Computed values

Compound; Symmetry; System; Method; Remark; Result; measured
Dy3CuGeSe7; P63; -; DFT-r2SCAN; -; "Ge quadrupolar coupling magnitude 5.55 MHz; highest zero-field quadrupole resonance frequency of the Ge nuclei 0.924 MHz"; -
ordered Hg0.5Zn0.5S; Pnma; -; DFT-HSE06; -; "calculated direct gap Eg^dir 1.81 eV; calculated electronic band gap Eg with SOC included 1.81 eV; calculated direct band gap with SOC 1.81 eV"; -
Li3Pb2NpS6; C2/m; 237Np Mössbauer spectrum; DFT-r2SCAN; -; Np isomer shift δ (vs. NpAl2) -20 mm/s; -
AlTi2O4; I-4; -; r2SCAN+U; -; "average Bader charge of Al 2.56 e; average Bader charge of Ti 1.81 e; average Bader charge of O -1.55 e"; -
BaRhAl4Si2; P4/mmm; -; DFT-PBEsol; -; "lowest ω_opt(Γ) (< 0 if imaginary) 106.3 cm-1; ab-plane electron-phonon resistivity at 300 K 22.98 μΩ-cm; phonon resistivity ρph parallel to c at T = 300 K 31.93 μΩ-cm; electron-phonon coupling constant λ 0.275; electron MFP at 300 K 11.19 nm"; -
SrIn4Sn; P6/mmm; -; DFT-r2SCAN; -; "L* value 93; a* value 0.00; b* 3; CIELAB chroma C* 3"; -
double perovskite Sr2TmSbO6; -; at 300 kelvin; DFT-r2SCAN; -; "lattice thermal conductivity 3.7 W/m·K; lattice thermal conductivity without isotope scattering 3.7 W/m·K; lattice thermal conductivity of a polycrystal with 100 nm grains 2.6 W/m·K; lattice contribution to the thermal diffusivity 1.5 mm²/s; volumetric specific heat at constant volume 2.43 MJ/(m³ K); anharmonic phonon linewidth as a percentage of phonon frequency (weighted by heat capacity) 2.5"; -
MgCu2O3; Pmmn; under uniaxial strain of +1% in the [100] direction, other dimensions fixed; DFT-PBEsol; -; "strain energy Es 0.802 meV/atom; uniaxial stress (tension positive) 3.122 GPa"; -
Zr3IrPt2Al3; P-62m; -; DFT-r2SCAN; -; ρλ along the worst axis 31.3 ×10⁻¹⁶ Ω m²; -
Sn3Ge2Si3; P3m1; -; DFT-PBEsol; -; electronic density of states near the Fermi level (within about 0.2 eV) 0.185 states/eV per atom; -
α-PbBiVO5; -; -; DFT-r2SCAN; -; specific heat cv at 298 K 0.291 J/(g K); -
α-pentalithium aluminate; -; C replacing O, Wyckoff position 8c at (0.01, 0.51, 0.75); DFT-HSE06; further charges may be stable; "E(4+/2+) - E_VBM 1.91 eV; E_CBM - E(4+/2+) 4.72 eV; E(2+/0) - E_VBM 2.16 eV; E_CBM - E(2+/0) 4.47 eV; E(0/−) - E_VBM 4.36 eV; E_CBM - E(0/−) 2.27 eV"; -
Sr3Mn2RuO9; P-3m1; -; r2SCAN+U; -; "imaginary part of the interband dielectric function at 3 eV 4.8; imaginary part of the interband dielectric function at 5 eV 4.2"; -
Ag2SbAsTe4; P2/m; 121Sb Mössbauer spectrum; r2SCAN+rVV10; -; "Sb isomer shift δ (vs. InSb) -5.59 mm/s; antimony nuclear quadrupole coupling e²Qq -0.19 mm/s"; -
NaCaBiBr6; P-31c; -; r2SCAN+rVV10; -; valence-band separation Ev1 − Ev2 0.00 eV; -
YTaO4 (yttrium orthotantalate); I41/amd; -; DFT-r2SCAN; -; E_f -3.46 eV/atom; YTaO4 (M' monoclinic, P2/c): formation enthalpy -2067 kJ/mol (powder, 298 K, oxide melt solution calorimetry with literature oxide enthalpies)
amorphous Zr40Cu35Al15Ni10; -; -; DFT-r2SCAN; a learned potential made the glass; Kubo-Greenwood dc resistivity at T = 300 K 186 μΩ-cm; -
Al4AsBi3; Pmm2; fixed Al4AsSb3 cell; DFT-HSE06; -; calculated bandgap energy 0.72 eV; -
La2CuAu3Sn4; P-4m2; -; DFT-r2SCAN; -; "dNN(Au–Sn) 2.65 Å; dNN(Cu–Sn) 2.69 Å; dNN(La–Sn) 3.47 Å"; -
Fe3Ga4; C2/m; -; DFT-r2SCAN; -; "Fe-projected mean phonon frequency 207 cm-1; Ga-projected mean phonon frequency 154 cm-1"; -
Y5Ag2; C2/c; -; DFT-r2SCAN; -; "mean Y Bader volume 23.4 Å3; mean Ag Bader volume 42.3 Å3"; -
SrZn2Ga2; I4/mmm; -; DFT-r2SCAN; -; E_f -0.38 eV/atom; -
NiCu6Sn; Pmmn; -; DFT-r2SCAN; -; atomic volume 12.8 Å³ per atom; -
NaTlZnCl4; P21/m; -; r2SCAN+rVV10; -; "mh* along c 0.67 m_0; hole effective mass perpendicular to the bc plane 1.7 m_0; hole effective mass along [010] 2.5 m_0"; -